DFT results

Task: estimate the r2SCAN result for LiThGeAs [P4/nmm].
Answer: V/N 21 A^3/atom

Q: What does r2SCAN give for TiMnFe4Si2 [P4/mmm]?
A: The V/N is 11 A^3/atom.

Task: estimate the PET-OMat-S (machine-learned potential) result for zinc-blende BP [F-43m].
Answer: V/N 12 A^3/atom
In the lab, BP (F-43m) shows a volume of 11.77 Å³/atom (diffraction).

Task: estimate the r2SCAN result for Hf3CBi [Cmcm].
Answer: V/N 19 A^3/atom